Computed values

## Tb$_{4}$Ni$_{13}$C$_{4}$ (space group Cmmm)
r²SCAN results
reflectance (450 nm): 49 %
reflectance (550 nm): 51 %
reflectance (633 nm): 55 %
reflectance (650 nm): 55 %

## Rb$_{2}$PbNiCl$_{6}$ (space group Fm-3m)
r²SCAN+U+rVV10 results
energy above hull: 51 meV/atom
density: 3.85 g/cm³
formation energy with spin-orbit coupling: -1.577 eV/atom

## Li$_{3}$NiIn$_{2}$O$_{6}$ (space group C2/m)
r²SCAN+U results
field gradient Vzz (Ni): 8.30 ×10²¹ V/m²
field gradient's asymmetry (Ni): 0.03
quadrupole coupling size (Ni): 32.5 MHz
highest NQR line (Ni): 16.3 MHz
field gradient Vzz (In): -5.58 ×10²¹ V/m²
field gradient's asymmetry (In): 0.96

## Ag$_{2}$TaF$_{8}$ (space group C2/m)
r²SCAN results
mean field temperature: 220 K
Curie Weiss temperature: 219 K

## ScSeTe (space group P-1)
PBEsol results
volume: 25.3 Å³ per atom

## cubic K(110)/cubic GaSb(110) stack
r²SCAN+rVV10 results
shortest distance across: 3.20 Å
interface dipole: -1.88 eV

## lithium oxide (space group P4$_{2}$/mnm)
r²SCAN results
energy above hull: 73 meV/atom
cohesive energy: 3.91 eV/atom
density: 1.77 g/cm³
experiment: Li2O (CaF2 type, Fm-3m): density 2.013 g/cm³; Li2O (Fm-3m): cohesive energy 4.01 eV per atom (heats of formation)

## CrCoGaC (space group P-3m1)
r²SCAN with spin–orbit coupling results
orbital moments (spins along [0.50 1 0.10], Co): 0.004 μB

## Na$_{4}$MnSbO$_{6}$ (space group P1)
r²SCAN+U results
mean electron mass: 5.90 electron masses

## PdCu$_{4}$ (space group P4$_{2}$/m), biaxially strained by +1.2% in the (001) plane
PBEsol results
volume: 12.1 Å³ per atom
experiment: unstrained PdCu4 (P42/m): volume 12.44 Å³/atom (diffraction)

## tetragonal NbP(001)/cubic PdAs$_{2}$(100) stack
r²SCAN+rVV10 results
shortest distance across: 2.50 Å

## La$_{2}$Au$_{3}$Al$_{4}$Si (space group P-4m2)
r²SCAN results
permittivity at 633 nm (ε1): 1.5
permittivity at 633 nm (ε2): 19

## Sc3Ga2 (space group P4/mbm)
r²SCAN results
volume: 20.6 Å³ per atom
experiment: Sc3Ga2 (I4/mcm): volume 20.35 Å³/atom (diffraction)

## Cs5SbS4Br2 (space group Amm2), 121Sb Mössbauer spectrum
r²SCAN+rVV10 results
isomer shift against InSb (Sb): 2.96 mm/s
quadrupole coupling (Sb): -0.48 mm/s
field gradient Vzz (Sb): 1.10 ×10²¹ V/m²
field gradient's asymmetry (Sb): 0.83

## C4H8AgN3S (space group P21/m)
HSE06 results
theoretical least direct gap: 4.77 eV
theoretical band gap with spin-orbit coupling: 4.71 eV

## CuCd$_{2}$GaTe$_{4}$ (space group I-42m)
r²SCAN+rVV10 and r²SCAN results
electron Frohlich coupling: 0.171
electron polaron binding: 3.5 meV
electron polaron mass: 0.084 m_e
hole Frohlich coupling: 0.410
hole polaron binding: 8.3 meV
mean longitudinal polar phonon: 20 meV

## VFe2Co (space group P4/mmm)
r²SCAN results
nearest neighbours (Fe–Co): 2.50 Å
nearest neighbours (V–Fe): 2.50 Å

## ScRhF$_{6}$ (space group R-3), temp. 300 K
r²SCAN results
median free path (heat carriers): 23 nm
median speed (heat carriers): 3.1 km/s
median lifetime (heat carriers): 6.7 ps

## Sr2PuHfN4 (space group P2/m)
r²SCAN results
sizes of spin moments (with spin-orbit coupling, Pu): 3.46 μB
net spin moment (with spin-orbit coupling): 3.84 μB per formula unit

## Na$_{4}$Sr$_{2}$SiP$_{4}$ (space group Cc)
r²SCAN results
hole mass (at 18° from [101]): 2.7 m_e
hole mass (at 4° from [10−1]): 3.0 m_e
hole mass (along b): 5.8 m_e

## SrIr2In2 (space group P21/m)
r²SCAN results
unscreened plasma energy of free electrons: 3.46 eV
least unscreened plasma energy over polarisations: 2.48 eV
lowest plasmon: 12.13 eV
plasmonic quality −ε1/ε2 at 633 nm: 0.37
sunlight absorbed by an opaque piece: 40 %
daylight through a 10 nm film: 26 %

## Ag$_{2}$ZnSiS$_{4}$ (space group Pmn2$_{1}$), vacant S site, crystallographic site 2a located at 0, 0.39, 0.85
r²SCAN with HSE06 band edges results
unpaired electrons (charge +2): 0.00
unpaired electrons (charge 0): 0.00
unpaired electrons (charge -1): 1
unpaired electrons (charge -2): 0.00

## YTa$_{2}$N$_{4}$ (space group Cmcm), (001) facet
r²SCAN results
surface energy: 1.87 J/m²

## Ge$_{4}$Si$_{5}$O$_{18}$ (space group C2)
r²SCAN, of the electrons alone, at long wavelengths results
birefringence: 0.016
refractive index: 1.613